Simulation summary

r2SCAN+U run on Sr2TbCu2GaO7 [Ima2, #46] finished: 5d-projected electron count per Tb site in the occupied bands = 1.2, VBM-referenced center of mass of the occupied Tb 5d partial DOS = -3.42 eV, 3d-projected electron count per Cu site in the occupied bands = 9.2, VBM-referenced center of mass of the occupied Cu 3d partial DOS = -3.75 eV, 4s-projected electron count per Ga site in the occupied bands = 0.5, VBM-referenced center of mass of the occupied Ga 4s partial DOS = -5.62 eV
mTASK run on LiBa2AgSb2 [P-6m2, #187] (remark: doubtful) finished: me* = 0.36 m_0
r2SCAN with HSE06 band edges run on Sm(SeO3)Cl [Pnma], Mg on Sm's site (remark: further charges may be stable; 4f levels left out) finished: acceptor level (−/0) above Ev = 1.48 eV, acceptor level (−/0) below Ec = 4.56 eV
DFT-r2SCAN run on Sr3AgZn [P2_1/m, #11] finished: crystal density = 4.08 g cm⁻³, energy above the convex hull of competing phases = 18 meV per atom, density of states at the Fermi energy = 0.68 per eV per atom
DFT-r2SCAN run on GdNbO4 (gadolinium orthoniobate) [C2/c, #15], at 600 K finished: median mean free path of heat carriers = 7.1 nm, median vg of heat-carrying phonons = 2.8 km/s, median relaxation time of heat-carrying phonons = 2.2 ps
DFT-r2SCAN run on Mg3PdGa [Pmmn, #59] finished: ρλ product along the least favorable axis = 14.0 ×10⁻¹⁶ Ω m²
DFT (LDA) run on CdSiN2 [I-42d] finished: formation enthalpy = -1.1 eV/atom
DFT-r2SCAN run on Y2MgAu3Ga4 [P-4m2] finished: D(EF) with spin-orbit interaction = 0.41 per eV per atom
MACE-MPA-0 (machine-learned potential) run on TaNbFe [Imma] finished: lowest Γ-point phonon frequency excluding acoustic modes (imaginary reported as negative) = 28.91 cm⁻¹
DFT-r2SCAN run on MnPt3 [P6_3/mmc, #194] finished: average volume per atom = 15 Å^3/atom [measured: MnPt3 (Pm-3m): volume = 14.83 Å³/atom (diffraction)]
DFT-r2SCAN run on CaPtZnSi2 [I-4m2, #119] finished: ⟨q_Bader⟩(Ca) = 1.39 e, ⟨q_Bader⟩(Pt) = -1.45 e, ⟨q_Bader⟩(Zn) = 0.23 e, ⟨q_Bader⟩(Si) = -0.09 e
r2SCAN+U run on pyrochlore Mn2In2O7, at 300 K finished: phonon frequency at 50% of cumulative κ_lat (grain size 100 nm) = 95 cm⁻¹, phonon frequency at 90% of cumulative κ_lat (grain size 100 nm) = 441 cm⁻¹